DFT results

NpAm<sub>4</sub>O<sub>10</sub> in I4/mmm, tetragonal was studied in r2SCAN meta-GGA, where its CIE L* equals 34 and its CIELAB b* (+ yellow, − blue) equals -11.
Within r²SCAN with the coupling to phonons, Sr<sub>3</sub>Cu<sub>4</sub>Sb<sub>4</sub> in C2/m, monoclinic is found to have a r2SCAN Sommerfeld coefficient of 3.87 mJ/(mol K²).
Ca<sub>8</sub>PdIn<sub>2</sub> in C2/m, monoclinic was studied in r2SCAN meta-GGA, where its ρλ figure of merit along the worst transport axis equals 41.6 ×10⁻¹⁶ Ω m².
The 119Sn Mössbauer spectrum of RbCu2SnF8 in P-1 was studied in r2SCAN meta-GGA, where its isomeric shift of Sn referred to CaSnO<sub>3</sub> or SnO<sub>2</sub> equals -0.19 mm/s, its ΔE<sub>Q</sub>(Sn) equals 0.25 mm/s, its V<sub>zz</sub> at the Sn nucleus equals -2.79 ×10²¹ V/m² and its η of the EFG at Sn equals 0.64.
Within r²SCAN with HSE06 band edges, the Si self-interstitial (Si<sub>i</sub>) in chalcopyrite ZnSiAs<sub>2</sub> in I-42d, tetragonal is found to have an E<sub>ZPL</sub> (hole capture, initial charge +1) of 0.91 eV, a Franck-Condon shift d<sub>FC</sub> for capture of a hole by a center of charge +1 of 0.20 eV, an avg. phonon energy (h⁺ capture at q = +1) of 26 meV, a HR factor S, lower limit (h⁺ capture, charge state +1) of 7.9, a classical barrier height E<sub>b</sub> for nonradiative h⁺ capture at q = +1 of 0.61 eV and a vertical emission energy for radiative hole capture by the +1 state of 0.71 eV.
A neutral Sb vacancy (VSb) (site 1 of 2) in FrRbSb<sub>3</sub> in Fmmm, orthorhombic (supercell size: 30 atoms, reference: pure elements) was studied in r²SCAN+SOC (remark: doubtful: it includes the strain energy of another functional's geometry), where its E<sub>f</sub> equals 1.36 eV.
The (010) surface plane of Cu<sub>2</sub>ZnGeTeS<sub>3</sub> in Cm, monoclinic (terminated by ZnGeTeS over Cu, from the bulk band edges) was studied in HSE06 hybrid DFT, where its conduction band minimum below the vacuum level equals 4.58 eV.
Zr2Ni2Sn in P4/mbm was studied in r2SCAN meta-GGA, where its volume-normalised absorption cross-section of a small spherical particle in water over 400–700 nm equals 12 μm²/μm³ and its volume-normalised absorption cross-section of a small spherical particle in water over 700–1350 nm equals 4.2 μm²/μm³.
Within DFT (PBEsol), Pd<sub>8</sub>B<sub>3</sub>C in P422, tetragonal is found to have an average DOS within approximately ±0.4 eV of the Fermi level of 0.389 states/eV per atom.
In the lab, Na3ScBr6 (P-31c) shows a volume of 29.78 Å³/atom (diffraction). Na<sub>3</sub>ScBr<sub>6</sub> in P-31c, trigonal was studied in r²SCAN+rVV10, where its volume equals 29.0 Å3/atom.
Within r2SCAN meta-GGA, BaZn<sub>2</sub>GaSn in I4mm, tetragonal is found to have an elastic constant C<sub>11</sub> of 89.2 GPa, an elastic constant C<sub>12</sub> of 27.3 GPa, an elastic constant C<sub>13</sub> of 36.2 GPa, an elastic constant C<sub>33</sub> of 79.1 GPa, an elastic constant C<sub>44</sub> of 30.1 GPa and an elastic constant C<sub>66</sub> of 30.3 GPa.
Within r2SCAN meta-GGA, Hf2PdCu3 in P4mm is found to have a bulk modulus (K) of 154 GPa.
Within r2SCAN meta-GGA, Sc<sub>3</sub>MgIn in Cmcm, orthorhombic is found to have an electron population outside the atomic regions per formula unit of 0.45.
CuNi<sub>9</sub>O<sub>10</sub> in P-1, triclinic was studied in r²SCAN+U, where its root mean square displacement (RMSD) of Cu along the crystallographic a axis at 298 K equals 0.063 Å, its Cu rms displacement from equilibrium along b, ⟨u_b²⟩^(1/2), at 298 K equals 0.066 Å, its rms vibrational amplitude of copper in the c direction at 298 K equals 0.065 Å, its root mean square displacement (RMSD) of Ni along the crystallographic a axis at 298 K equals 0.060 Å, its Ni rms displacement from equilibrium along b, ⟨u_b²⟩^(1/2), at 298 K equals 0.062 Å and its rms vibrational amplitude of nickel in the c direction at 298 K equals 0.062 Å.
Within r2SCAN meta-GGA, ZrPtZn<sub>5</sub> in P4/mmm, tetragonal is found to have a Zr 4d partial density of states at the Fermi level per eV per Zr atom of 0.90, a Pt 5d partial density of states at the Fermi level per eV per Pt atom of 0.16 and a Zn 3d partial density of states at the Fermi level per eV per Zn atom of 0.007.
Measurements on Zr2Ni7 (C2/m) find a formation enthalpy of -366 kJ/mol (by direct synthesis calorimetry). Within r2SCAN meta-GGA, Zr2Ni7 in C2/m is found to have an enthalpy of formation of -0.40 eV/atom.
SrLaAuTe<sub>2</sub>Se in Cmcm, orthorhombic was studied in r²SCAN+rVV10, where its B/G ratio equals 1.97, its speed of sound (longitudinal) equals 3.34 km/s, its transverse wave speed c<sub>T</sub> equals 1.84 km/s, its average acoustic velocity equals 2.05 km/s, its Debye temperature equals 196 K and its minimum phonon thermal conductivity equals 0.40 W/m·K.
Within r2SCAN meta-GGA, Ta in P-421m (at 300 K) is found to have a force from third-order IFCs as % of that from second-order IFCs at classical thermal displacements of 10, a percent of heat-carrying phonon scattering due to four-phonon processes of 3 and a percentage of lattice thermal conductivity from wave-like tunnelling of 3.
Ag<sub>2</sub>BiCuSe<sub>4</sub> in I-4, tetragonal was studied in r2SCAN meta-GGA, where its spectral bandwidth of optical hyperbolicity equals 0.00 eV, its CIELAB chroma C*<sub>ab</sub> equals 17, its lightness L* equals 53, its CIELAB red–green component equals 3, its yellowness (b*) equals -16 and its minimum principal-axis plasma energy ħω_p,min equals 1.97 eV.
Within r2SCAN meta-GGA, Mg3MoN3 in Cmcm is found to have a dω/dP of the highest-frequency phonon of -4.6 cm-1/GPa, a mode gamma of the highest-energy phonon of -0.26 and a bulk modulus (K) of 47 GPa.
Within r2SCAN meta-GGA, Ni<sub>2</sub>O(SO<sub>4</sub>) in C2/m, monoclinic is found to have a G of 35.9 GPa and a Young's modulus of elasticity of 93.4 GPa.
Electrons in LaBiO<sub>4</sub> in I4<sub>1</sub>/a, tetragonal was studied in HSE06 + SOC, where its thermoelectric power (TEP) at 900 K with doping of 1e+18 per cubic centimetre equals -552 μV K⁻¹, its thermoelectric power (TEP) at 900 K with doping of 1e+19 per cubic centimetre equals -356 μV K⁻¹, its thermoelectric power (TEP) at 900 K with doping of 1e+20 per cubic centimetre equals -172 μV K⁻¹ and its thermoelectric power (TEP) at 900 K with doping of 1e+21 per cubic centimetre equals -58 μV K⁻¹.
Within WC, a neutral Si-on-Sn antisite in SnGe14Si in P3m1 (64-atom cell, from the pure elements) (remark: doubtful: it includes the strain energy of another functional's geometry) is found to have an E<sub>f</sub> of -0.35 eV.
Within r²SCAN+rVV10 with HSE06 band edges, the YPt<sub>3</sub> (100)/AgInO<sub>2</sub> (01-12) interface (remark: this method failed a lab check: a barrier's change between two metals on one substrate) is found to have a barrier height Φ<sub>Bn</sub> of -0.0748 eV and a barrier height Φ<sub>Bp</sub> of 1.69 eV.
MgCuO2 in I41/amd was studied in r2SCAN meta-GGA, where its phonon free energy at 50 K equals 63 meV per atom, its phonon free energy at 100 K equals 62 meV per atom, its phonon free energy at 200 K equals 55 meV per atom, its phonon free energy at 298 K equals 39 meV per atom, its phonon free energy at 600 K equals -45 meV per atom and its phonon free energy at 1000 K equals -212 meV per atom.
Within r²SCAN+rVV10 with dielectric-dependent hybrid r²SCAN band edges, ZnSnAs<sub>2</sub> (100) on top of CuBr (100), lattice match 2 (remark: not checked against measurements) is found to have a valence-band edge of the film above that of the substrate of 1.34 eV and a conduction-band edge of the film above that of the substrate of -0.71 eV.
Within r²SCAN with HSE06 band edges, Al at the Be position (AlBe) in stannite Cu<sub>2</sub>BeSnS<sub>4</sub> (at the chemical potential limit most favorable to the defect) (remark: further charges may be stable) is found to have an E<sub>form</sub> at the VBM (q = +1) of -0.24 eV and an E<sub>form</sub> at the VBM (q = 0) of 0.89 eV.
HfMnCu<sub>4</sub> in F-43m, cubic was studied in r2SCAN meta-GGA, where its volume equals 13.6 Å3/atom.
Within HSE06+D3(BJ), C10H2I2O2S2 in P21/c (at 4.5 GPa) (remark: doubtful) is found to have a conduction-band effective mass of 1.55 mₑ.
Within HSE06 hybrid DFT, Mg<sub>5</sub>Ag<sub>6</sub>In in Immm, orthorhombic is found to have an average DOS within approximately ±0.4 eV of the Fermi level of 0.234 states/eV per atom.
Within r²SCAN+rVV10, RbEuSb in P4/nmm is found to have a V<sub>zz</sub> at the Rb nucleus of -0.30 ×10²¹ V/m², a η of the EFG at Rb of 0.00, a magnitude of e²qQ/h at the Rb site of 0.954 MHz, a highest Rb NQR frequency of 0.477 MHz, a V<sub>zz</sub> at the Eu nucleus of 4.50 ×10²¹ V/m² and a η of the EFG at Eu of 0.00.
Bi<sub>2</sub>Te<sub>2</sub>Se (0001) covered by Bi<sub>2</sub>Ru<sub>2</sub>O<sub>7</sub> (111) was studied in r²SCAN+rVV10, where its shortest interatomic distance across the interface equals 3.02 Å.